DFT results

compound & space group & system & theory & remark & result & expt. \\
\hline
3C-SiC & F-43m & B on C's site & r2SCAN with HSE06 band edges & further charges may be stable & ε(0/-1) − E$_v$ 0.79 eV; E$_c$ − ε(0/-1) 1.44 eV & SiC (3C, F-43m): defect level above the valence band = 0.3 eV (for B, acceptor, shallow level), defect level above the valence band = 0.3 eV (for B, acceptor, shallow boron level) \\
ZrNb2Mo2 & - & (001) film, about 9 Å thick (on the ordered crystal's own axes), with Cr for the outermost Mo & HSEsol & - & magnetic moment 0.61 μ_B/atom & - \\
Sr$_3$SnS$_4$(021) surface & No. 47 & - & r2SCAN+rVV10 & - & surface formation energy 0.60 J/m² & - \\
CaNi$_4$B & No. 191 & - & r2SCAN meta-GGA & - & average on-site IFC (Ca) 100 N/m; average on-site IFC (Ni) 143 N/m; average on-site IFC (B) 184 N/m & - \\
MnFe$_{11}$B$_6$ & No. 42 & u: 6.4, double counting: fixed, bands: pbesol, kelvin: 600 & PBEsol+DMFT at 600 K with U = 6.4 eV and a fixed double counting & - & magnetic-ion contribution to the states at the poorer edge of the DMFT gap (0 if there is no gap or a wide band sets it) 0.00 % & - \\
Y$_4$In$_2$O(001) surface & No. 139 & outermost layer Y, subsurface In & r2SCAN meta-GGA & - & work function 3.18 eV & - \\
CsTaOI$_3$Br & No. 1 & - & HSE06+D3(BJ) & - & frequency of the lowest Γ-point optical mode (negative values denote imaginary frequencies) 38.98 1/cm & - \\
Bi$_4$Sb$_3$Te & No. 6 & - & r2SCAN+rVV10 & - & V/N 32.7 Å^3/atom & - \\
Mg$_3$RhGa$_4$ & No. 12 & - & r2SCAN meta-GGA & - & real dielectric function ε$_1$(633 nm) -6.6; imaginary permittivity ε″ at 633 nm 23 & - \\
Na$_2$Zn$_4$W$_4$SiO$_{16}$F$_6$ & No. 12 & - & r2SCANh & - & calculated smallest direct band-gap energy E$_g$,dir 4.48 eV; calculated electronic band gap E$_g$ with SOC included 4.40 eV; crystal density 6.25 g cm⁻³; energy above the convex hull of competing phases 60 meV per atom & - \\
CaPd$_2$Au$_3$ & No. 191 & - & r2SCAN meta-GGA & - & bulk modulus B 121 GPa & - \\
Mn$_2$O$_2$Se & No. 139 & - & r2SCAN meta-GGA & - & unscreened intraband plasma energy 6.01 eV; lowest plasmon excitation energy 3.94 eV; photon-energy span of the clear window above the plasmon 0.00 eV; plasmonic FOM (−Re ε/Im ε) at 633 nm 3.4; total solar absorptance of an opaque surface 35 % & - \\
InAlTe2S & Cm & - & MACE-MPA-0+D3(BJ) (machine-learned potential) & - & Voigt–Reuss–Hill shear modulus 12.63 GPa; Young's modulus E in the Hill approximation 32.44 GPa; highest phonon frequency at q = 0 for the cell used in the calculation 406.5 1/cm; energy of mixing ΔE$_{mix}$ (reference states: InAlS$_3$ and InAlTe$_3$, both in space group Cmc21) 41.95 meV per atom; VRH Poisson's ratio 0.284 & - \\
La2FeIr4Ga3 & P-4m2 & - & PET-OMat-S (machine-learned potential) & not the ground state & frequency of the lowest Γ-point optical mode (negative values denote imaginary frequencies) 44.29 1/cm & - \\
Ti6N5 & C2/m & (10-1) surface & DFT (PBEsol) & - & work function 3.07 eV & - \\
Ca2MgSbN & P4/mmm & electrons & r2SCAN with spin–orbit coupling & The undoped crystal's own electrons and holes change the coefficient by 10 μV/K or more up to 10¹⁹ per cm³ at 300 K, up to 10¹⁹ at 600 K and up to 10²⁰ at 900 K, and the second set's often at heavier doping and lower temperature too. Those values, of which some even have their sign reversed, hang on the gap, and on giving electrons and holes the same relaxation time. r2SCAN usually makes a gap too narrow. HSE06 gives these bands a gap of 0.05 eV & highest power factor normalised by the relaxation time at 600 K with a Seebeck coefficient of magnitude no less than 100 microvolts per K 6.2 ×10¹⁰ W/(m K² s); highest power factor normalised by the relaxation time at 900 K with a Seebeck coefficient of magnitude no less than 100 microvolts per K 11 ×10¹⁰ W/(m K² s) & - \\
Bi(0001)/monolayer GaTe & - & - & r2SCAN+rVV10 with HSE06 band edges & this method failed a lab check: a barrier's change between two contacts, against spectra & Schottky barrier height for electrons 0.475 eV; Schottky barrier height for holes 1.648 eV & - \\
Pd$_8$P$_2$S & No. 12 & - & r2SCAN meta-GGA & - & real dielectric function ε$_1$(633 nm) -1.5; imaginary permittivity ε″ at 633 nm 15 & - \\
FeCrF$_5$ & No. 2 & - & r2SCAN+U & - & number of 3d electrons per iron atom in filled states 6.1; band center ε_3d − E$_{VBM}$ of occupied Fe states -3.16 eV; number of 3d electrons per chromium atom in filled states 3.8; band center ε_3d − E$_{VBM}$ of occupied Cr states -3.21 eV; number of 2p electrons per fluorine atom in filled states 5.7; band center ε_2p − E$_{VBM}$ of occupied F states -4.96 eV & - \\
Zr6NiZn2 & P-62m & - & r2SCAN meta-GGA & - & Zr 4d contribution to N(E$_F$) in states per eV per Zr atom 1.05; Ni 3d contribution to N(E$_F$) in states per eV per Ni atom 0.27; Zn 3d contribution to N(E$_F$) in states per eV per Zn atom 0.023 & - \\
anti-Ruddlesden–Popper Ba$_4$As$_2$O & No. 139 & - & r2SCAN with spin–orbit coupling & The undoped crystal's own electrons and holes change the coefficient by 10 μV/K or more up to 10¹⁸ per cm³ at 900 K, and the second set's often at heavier doping and lower temperature too. Those values hang on the gap, and on giving electrons and holes the same relaxation time. r2SCAN usually makes a gap too narrow. HSE06 gives these bands a gap of 1.13 eV & 600 K conductivity-to-relaxation-time ratio (undoped) 0.00060 ×10¹⁸ per Ω m s; 900 K conductivity-to-relaxation-time ratio (undoped) 0.022 ×10¹⁸ per Ω m s & - \\
KBaGdMo$_3$O$_{12}$ & No. 5 & - & r2SCAN meta-GGA & - & energy above the convex hull 0.0 meV per atom; cohesive energy of the solid 5.88 eV/atom; crystal density 4.96 g cm⁻³ & - \\
CaPdGe$_2$ & No. 71 & - & r2SCAN meta-GGA & - & second-order elastic constant C$_{11}$ 143 GPa; second-order elastic constant C$_{12}$ 44.2 GPa; second-order elastic constant C$_{13}$ 58.1 GPa; second-order elastic constant C$_{22}$ 176 GPa; second-order elastic constant C$_{23}$ 61.0 GPa; second-order elastic constant C$_{33}$ 133 GPa & - \\
Si(111) with a Rh$_2$Si overlayer, with interfacial Bi & - & - & r2SCAN meta-GGA & - & interfacial energy σ 0.48 J/m² & - \\
non-crystalline Nb–Si–Zr–O (18.5 at.% Nb, 7.9 at.% Si, 3.9 at.% Zr and 69.7 at.% O) & - & - & r2SCAN+rVV10 & a learned potential made the glass & mass per unit volume 3.849 g cm⁻³; Young's modulus (Y) 69.736 GPa; mean coordination of the cations 5.128; average bond length 1.898 Å; formation energy per atom -2.949 eV/atom & - \\
MgHgTe$_2$ & No. 115 & biaxially strained by +1% in the (001) plane & vdW-DF-cx & without LO-TO splitting & ω$_{max}$(Γ) 243 1/cm & - \\
BiInS$_3$ & No. 40 & - & HSE06 hybrid DFT & - & calculated electronic band gap of a single layer 2.24 eV & - \\
RbNp2SbS8 & Cm & - & r2SCAN+rVV10 & - & average atomic basin volume of rubidium from Bader analysis 25.1 Å3; average atomic basin volume of neptunium from Bader analysis 18.5 Å3; average atomic basin volume of antimony from Bader analysis 25.7 Å3; average atomic basin volume of sulfur from Bader analysis 27.2 Å3 & - \\
SrO$_2$ (strontium peroxide) & No. 139 & - & DFT (PBEsol) & - & V/N 13.6 Å^3/atom & volume = 13.76 Å³/atom (diffraction) \\
CdHg$_3$ZnS$_5$ & No. 160 & - & PET-OMat-S (machine-learned potential) & - & frequency of the lowest Γ-point optical mode (negative values denote imaginary frequencies) 21.47 1/cm; lattice thermal conductivity at 300 K, averaged over x, y and z 1.109 W m⁻¹ K⁻¹; lattice thermal conductivity κ$_⊥$ (normal to c) at 300 K 1.248 W m⁻¹ K⁻¹; average κ$_L$ at 300 K (isotopically pure) 1.117 W m⁻¹ K⁻¹ & - \\
CoRu$_3$(10$\bar{1}$0) surface & No. 194 & spin-restricted & DFT-LDA & - & work function 5.23 eV & - \\
Sr$_2$Pb$_7$O$_{16}$ & No. 148 & - & r2SCAN meta-GGA & - & mean Bader charge on strontium atoms 1.65 e; mean Bader charge on lead atoms 2.15 e; mean Bader charge on oxygen atoms -1.15 e & - \\